Simulation summary

| crystal | symmetry | system | measured | functional | result |
|---|---|---|---|---|---|
| 1L-MoSe$_{2}$/ZrC (100) | - | - | - | r2SCAN+rVV10 | unrelaxed interfacial cleavage energy 0.574 J/m^2; interfacial spacing 3.14 Å; WF of the contact 4.01 eV; vacuum level change (sheet-covered minus bare surface) 0.152 eV |
| Cs$_{2}$KBi$_{2}$Cl$_{9}$ | No. 150 | - | - | r2SCAN+rVV10 | calculated VBM–CBM gap 3.62 eV |
| LiVO$_{3}$ | No. 8 | - | LiVO3 (C2/c): band gap 3.1 eV (powder, 295 K, diffuse reflectance) | HSE06 hybrid DFT | calculated direct gap E$_{g}$,dir 4.525 eV |
| Mg$_{2}$LaPt | No. 63 | (010) face, film 15.5 angstroms in thickness | - | GGA-PBEsol | electron work function 2.76 eV |
| elpasolite Cs$_{2}$NaBiCl$_{6}$ | - | geometry optimized at the r²SCAN+rVV10 level | optical gap 3.1 eV (powder, diffuse reflectance) | evGW0 | calculated VBM–CBM gap 6.41 eV |
| WFe$_{4}$Ir | No. 216 | - | - | r2SCAN meta-GGA | reflectivity at 450 nm 58 %; reflectivity at 550 nm 65 %; reflectivity at 633 nm 63 %; reflectivity at 650 nm 63 % |
| MgBO$_{2}$F | No. 14 | - | - | r2SCAN meta-GGA | ΔE$_{f}$ -3.05 eV/atom |
| MnSc$_{2}$TeO$_{8}$ | No. 65 | - | - | r2SCAN+U | dE_g/dP 23.7 meV/GPa; calculated ∂E$_{g}$/∂(ln V) -4.30 eV; calculated slope of the minimum direct gap vs. ln(V/V$_{0}$) -4.56 eV; fractional change in magnetic moment per fractional change in volume 0.63; bulk modulus −V(∂P/∂V) 182 GPa |
| ScIr$_{2}$Al | No. 225 | lattice fixed to that of ScIr$_{2}$Cd | - | r2SCAN meta-GGA | calculated VBM–CBM gap 0.00 eV |
| TaOF$_{2}$ | No. 123 | - | - | r2SCAN meta-GGA | ΔE$_{f}$ -2.97 eV/atom |
| Na2SrCdAs2 | Pmc21 | - | - | r2SCAN+rVV10 shifted to the HSE06 gap | RI (long-wavelength limit) 3.07; high-frequency dielectric constant 9.45; refractive index at a wavelength of 589 nm 3.57; birefringence Δn at long wavelengths 0.081; birefringence (λ = 589 nm) 0.225; optical absorption edge at 1 μm⁻¹ (direct transitions only) 0.84 eV |
| ordered MgGe$_{0.5}$Si$_{0.5}$O$_{3}$ | No. 9 | - | - | MACE-MPA-0 (machine-learned potential) | bulk modulus B 101 GPa |